- Fe3Co4Ni5 (P2/m, no. 10), Pt-on-Ni substitution (site 1 of 3), 1 in 10: DFT-r2SCAN lattice parameter a 5.006 Å, b 3.569 Å, c-axis length 7.861 Å, ⟨d⟩ from the doped site to its 12 NNs 2.559 Å, relative variation of the volume per atom 2.431 %
- NaB15 (Imma, no. 74): PBE0 lattice parameter a 5.827 Å, b 10.244 Å, c-axis length 8.389 Å; vs expt.: a = 5.847, b = 10.298, c = 8.415 Å (diffraction, on the paper's own axes)